Task: estimate the r2SCAN with HSE06 band edges result for V<sub>O</sub> in Ca<sub>2</sub>TiSnSi<sub>2</sub>O<sub>10</sub> (P-1, no. 2) (site 2i at 0.27 0.39 0.6, in the growth that favours it most) (remark: further charges may be stable).
Answer: defect formation energy with E<sub>F</sub> halfway between the VBM and CBM 0.36 eV

Task: estimate the r2SCAN+rVV10 result for La<sub>10</sub>Ga<sub>5</sub>Cl<sub>4</sub> (I4/mcm, no. 140).
Answer: total magnetic moment per atom 0.01 μ_B/atom

Task: estimate the r2SCAN result for KCd<sub>2</sub>Zn<sub>2</sub>P<sub>3</sub> (R-3m, no. 166).
Answer: principal EFG component V<sub>zz</sub> at the Zn site -5.37 ×10²¹ V/m², EFG asymmetry parameter η at the Zn site 0.00, Zn quadrupolar coupling magnitude 15.8 MHz and highest Zn NQR frequency 4.75 MHz

Q: What does r2SCAN and r2SCAN+rVV10 give for K<sub>3</sub>BS<sub>3</sub> (P2<sub>1</sub>/c, no. 14)?
A: The static relative permittivity is 7.4.

Task: estimate the TASK result for orthorhombic MgSnN<sub>2</sub>.
Answer: calculated band-gap energy 2.27 eV
In the lab, MgSnN2 (alloy, Fm-3m) shows a band gap of 2.3 eV.

Q: What does r2SCAN give for LiBeN (P2<sub>1</sub>/c, no. 14) (at 300 K)?
A: The κ<sub>L</sub> is 17 W/m·K, the isotopically pure lattice thermal conductivity is 18 W/m·K, the lattice thermal conductivity of a polycrystal with 100 nm grains is 12 W/m·K, the lattice thermal diffusivity (D<sub>lat</sub>) is 5.8 mm²/s, the volumetric specific heat at constant volume is 2.93 MJ/(m³ K) and the heat-capacity-weighted mean anharmonic linewidth relative to frequency (%) is 0.98.

Task: estimate the HSE06+SOC result for electron carriers in tetragonal TlInTe<sub>2</sub>.
Answer: Seebeck coefficient S at T = 900 K and doping concentration 1e+18 cm⁻³ -523 μV K⁻¹, Seebeck coefficient S at T = 900 K and doping concentration 1e+19 cm⁻³ -439 μV K⁻¹, Seebeck coefficient S at T = 900 K and doping concentration 1e+20 cm⁻³ -248 μV K⁻¹ and Seebeck coefficient S at T = 900 K and doping concentration 1e+21 cm⁻³ -84 μV K⁻¹

Task: estimate the PBEsol result for KBiSn2O6 (P4mm).
Answer: wavenumber of the lowest-lying optical phonon at the Brillouin zone centre (negative if imaginary) -78.04 cm^-1

Task: estimate the r2SCAN result for Ba<sub>2</sub>Ag(BO<sub>3</sub>)<sub>2</sub> (C2/m, no. 12).
Answer: cell volume per atom 14.3 Å^3/atom

Task: estimate the r2SCAN result for LaCo<sub>2</sub>Al<sub>2</sub>B (P4/mmm, no. 123).
Answer: mean atoms-in-molecules (AIM) charge on La 1.30 e, mean atoms-in-molecules (AIM) charge on Co -1.27 e, mean atoms-in-molecules (AIM) charge on Al 0.88 e and mean atoms-in-molecules (AIM) charge on B -0.52 e

Task: estimate the r2SCAN result for Mg11Cu4In9 (Cmmm).
Answer: plasma energy 6.24 eV, RMS Fermi velocity 9.38 ×10⁵ m/s, bulk resistivity × electron mean free path 12.9 ×10⁻¹⁶ Ω m², min. plasma freq. 5.01 eV, highest plasma frequency ω<sub>p</sub> in any direction 7.95 eV and resistivity scaling figure of merit ρλ for the best axis 8.95 ×10⁻¹⁶ Ω m²

Task: estimate the r2SCAN+rVV10 result for C<sub>8</sub>H<sub>2</sub>O<sub>3</sub>Br<sub>2</sub> (P-1, no. 2).
Answer: electron effective mass m<sub>e</sub>* at 10° to [111] 2.7 m0, electron effective mass m<sub>e</sub>* at 10° to [1−10] 11 m0 and electron effective mass m<sub>e</sub>* at 12° to [11−1] 18 m0